r²SCAN predicts that La(SeO4)Cl [C2/m] has a cell volume per atom of 18 A^3/atom.
PET-OMat-S (machine-learned potential) predicts that TiPS [Immm] has a cell volume per atom of 16 A^3/atom.
r²SCAN+rVV10 predicts that MnSb4 [C2/m] has a cell volume per atom of 29 A^3/atom.
HSE06 predicts that tetragonal MgCu2GeTe4 [No. 121] (at 8 GPa) has a cell volume per atom of 25 A^3/atom.
r²SCAN+rVV10 predicts that rhombohedral TaHTe2 [No. 160] has a cell volume per atom of 21 A^3/atom.
r²SCAN+D3(BJ) gives cubic Zn [No. 225] a cell volume per atom of 14 A^3/atom. Experimentally, Zn (P63/mmc) has a volume of 15.21 Å³/atom (diffraction).
MACE-MPA-0 (machine-learned potential) predicts that monoclinic TaMo6Cr [No. 12] (C2/m-ordered) has a cell volume per atom of 16 A^3/atom.
r²SCAN gives RbTeF5 [Pnma] a cell volume per atom of 18 A^3/atom. In experiments on it, the volume is 18.03 Å³/atom (diffraction).